Ta₆Nb₃Te₂S₃ (space group P2₁/m, no. 11) was studied in DFT (r2SCAN), where its atomic volume equals 19.1 Å³ per atom. ordered Cs₀.₅K₀.₅GaPb (space group P4mm, no. 99) was studied in DFT (r2SCAN), where its atomic volume equals 35.4 Å³ per atom. Within DFT (r2SCAN), Sr₂RhIr₃Ga₄ (space group P4̄m2, no. 115) is found to have an atomic volume of 19.0 Å³ per atom. GaB₂NP₂ (space group P3m1, no. 156) was studied in BLYP, where its atomic volume equals 12.4 Å³ per atom. Within SevenNet-0 (machine-learned potential), Zr₂PdH₂ (space group I4/mmm, no. 139) is found to have an atomic volume of 13.1 Å³ per atom. AlSi (space group P1̄, no. 2) was studied in DFT (r2SCAN), where its atomic volume equals 20.0 Å³ per atom. NbSI₂ (space group C2, no. 5) was studied in DFT (LDA), where its atomic volume equals 29.2 Å³ per atom. Zr₂PdAl₆ (space group P3̄m1, no. 164) was studied in DFT (r2SCAN), where its atomic volume equals 17.1 Å³ per atom. Within PET-OMat-S (machine-learned potential), Sc4Pt3Ga (space group R-3m) is found to have an atomic volume of 18.3 Å³ per atom. AcTlTe₂ (space group R3̄m, no. 166) was studied in DFT (PBEsol), where its atomic volume equals 38.4 Å³ per atom. Y₃ZrN₄ (space group Cmmm, no. 65) was studied in WC, where its atomic volume equals 13.6 Å³ per atom. Within HSEsol, AgAlTe2 (space group I-42d) is found to have an atomic volume of 29.8 Å³ per atom. When it is measured, the volume is 29.31 Å³/atom (diffraction). Ta₄Al (space group Fmmm, no. 69) was studied in DFT (PBEsol), where its atomic volume equals 17.2 Å³ per atom. Within PET-OMAD-S (machine-learned potential), Sn₇S₂Se₂Te₃ (space group C2/m, no. 12) (+1.5% strain applied along the [100] axis) is found to have an atomic volume of 27.7 Å³ per atom. Within RPBE, YCu₂ (space group Imma, no. 74) is found to have an atomic volume of 18.7 Å³ per atom. In the lab, it shows a volume of 18.07 Å³/atom (diffraction). A random substitutional alloy of Mo₀.₅W₀.₅Se₂ (space group P6₃/mmc, no. 194) was studied in r²SCAN+rVV10, where its atomic volume equals 20.7 Å³ per atom. Within DFT (r2SCAN), SrCaSn (space group F4̄3m, no. 216) is found to have an atomic volume of 39.4 Å³ per atom. As measured, SrCaSn (Pnma) has a volume of 35.12 Å³/atom (diffraction). Within DFT (r2SCAN), CdSiAsP (space group Cc, no. 9) is found to have an atomic volume of 22.5 Å³ per atom. Within DFT (r2SCAN), K2CdPt2O6 (space group C2/m) is found to have an atomic volume of 14.6 Å³ per atom. Within DFT (PBEsol), LiMgSc₈Ag₂Zn₄ (space group P2/m, no. 10) is found to have an atomic volume of 19.1 Å³ per atom. Within r²SCAN+rVV10, CsK₂Cu₃As₂ (space group R3̄m, no. 166) is found to have an atomic volume of 25.2 Å³ per atom. DyCoSn₂ (space group P4/nmm, no. 129) was studied in r²SCAN+rVV10, where its atomic volume equals 21.4 Å³ per atom. Within DFT (r2SCAN), ilmenite-type zinc metatitanate is found to have an atomic volume of 10.3 Å³ per atom. Ni2V4MoO15 (space group C2/m) was studied in r²SCAN+U+rVV10, where its atomic volume equals 11.1 Å³ per atom.